DFT results

InI (space group Cmcm) | optB86b-vdW | density: 5.50 g/cm³ | energy above competing phases: -91 meV/atom [experiment: density = 5.32 g/cm³ (orthorhombic, 298 K)]
BaRh3Ga2 (space group P6/mmm) | r²SCAN | density: 8.85 g/cm³ | energy above competing phases: -46 meV/atom | cohesive energy: 4.67 eV/atom | states at Fermi level: 0.39 per eV per atom
LuYCl6 (space group R3) | DD-r2SCANH with spin-orbit coupling | excess of the least direct gap over the band gap by DD-r2SCANH: 0.28 eV
Na2SiO3 (space group Cmc21) | HSE06 | energy of formation: -2.43 eV per atom [experiment: formation enthalpy = -1554.9 kJ/mol (298 K)]
LiMnN2 (space group Pna2_1) | r²SCAN (remark: the magnetic order is undecided) | net moment: 0.00 μB per atom
Ta-doped (10^20.65 cm⁻³) WS2 alloyed with 25% MoS2 and grown at 900 °C with an anion share of 0.6 | VASP (PBEsol) | log10 of the holes per cm³: 20.65 | log10 of the solubility per cm³: 20.89 | supersaturation: -0.175 eV
hexagonal La2O2S, (11-20) biaxial strain, ε = +2.4% | PET-OMat-S (machine-learned potential) | energy relative to the unstrained cell: 11.52 meV/atom | mean in-plane stress, positive in tension: 3.773 GPa
antifluorite Na2Se (space group Fm-3m), +3% uniaxial strain along [001] | PET-OMAD-S (machine-learned potential) | volume: 26.4 Å³ per atom [experiment: unstrained Na2Se (Fm-3m): volume = 26.31 Å³/atom (diffraction)]
Na5SnSb4 (space group P4/m) | PBE | energy of formation: -0.30 eV per atom
In4GaTe5 (space group R-3m) | PBE | lattice constant a: 4.389 Å | lattice constant c: 54.02 Å
Cr3Si-type Mo3Os | PBE | bulk modulus: 288 GPa
PdAuAl4 (space group I41/amd) | r²SCAN | density: 6.45 g/cm³ | energy above competing phases: 15 meV/atom | cohesive energy: 4.21 eV/atom | states at Fermi level: 0.34 per eV per atom
Mg3Ga5 (space group P4/mmm) | r²SCAN | net moment: 0.00 μB per atom
w-BN (space group P6_3mc), under +0.75% shear between [11-20] and [0001] | GW (G0W0@PBEsol) | computed smallest direct gap: 10.24 eV [experiment: BN (hexagonal (layered), P63/mmc): smallest direct gap = 6.42 eV (film, 300 K, photocurrent excitation spectroscopy)]
NiRuAl2 (space group Fm-3m) | r²SCAN | bulk modulus: 200 GPa
TlPrHgTe3 (space group Pnma) | r2SCAN+rVV10 | energy of formation: -0.88 eV per atom
CsRuHgAs (space group P4/nmm) | r²SCAN | resistivity at 300 K: 45.5 μΩ cm
KLa2Cl5 (space group I4/mcm) | r²SCAN | density: 3.73 g/cm³ | energy above competing phases: 79 meV/atom | cohesive energy: 4.27 eV/atom
SrN2 (space group I4/mmm) | PBEsol+D3(BJ) | energy of formation: -0.73 eV per atom
LaYGeI2 (space group P2/m) | LDA (remark: doubtful: it includes the strain energy of another functional's geometry) | energy of mixing from La2GeI2 and Y2GeI2 in the R-3m structure: 11.20 meV/atom
MgCNi3 (space group Pm-3m), at p = 6 GPa | PBE | volume: 10.8 Å³ per atom
K4WO4Te (space group Pm) | r2SCAN+rVV10 | density: 3.59 g/cm³ | cohesive energy: 4.60 eV/atom
ordered Hg0.5Zn0.5Se0.25S0.25Te0.5 (space group P3m1), ε_[0001] = -1.5%, uniaxial | PBEsol | volume: 27.3 Å³ per atom
K2MgSbI (space group P4/nmm) | optB86b-vdW (remark: the crystal is unstable) | energy to give off solid I: 2.97 eV per I atom